DFT results

According to HSE06 hybrid DFT, antisite Ge on the Sb sublattice in Ga4GeSb2Te [I-42m] has a (−/0) level relative to the valence band maximum of 0.01 eV and a (−/0) level's depth below the conduction band minimum of 0.90 eV. According to r2SCAN meta-GGA, SmZn2Al2 [I4/mmm] has a shear modulus of elasticity of 57.0 GPa, a Young modulus of 141 GPa, a transverse contraction ratio of 0.23, a density ρ of 5.99 g/cm³, a bulk modulus of elasticity of 87.9 GPa and a universal elastic anisotropy index of 0.39. According to GW (G₀W₀@HSE06), B1 ZnO (+1.5% uniaxial deformation along [001], cell otherwise fixed) has a theoretical minimum direct band gap of 4.171 eV. When unstrained ZnO (P63mc) is measured, the band gap is 3.37 eV (powder, 10 K, photoluminescence). At the r2SCAN meta-GGA level, intermetallic Cu2Ga2Al [Pmmn] shows an average Bader volume of Cu of 16.0 Å3, an average Bader volume of Ga of 16.2 Å3 and an average Bader volume of Al of 8.9 Å3.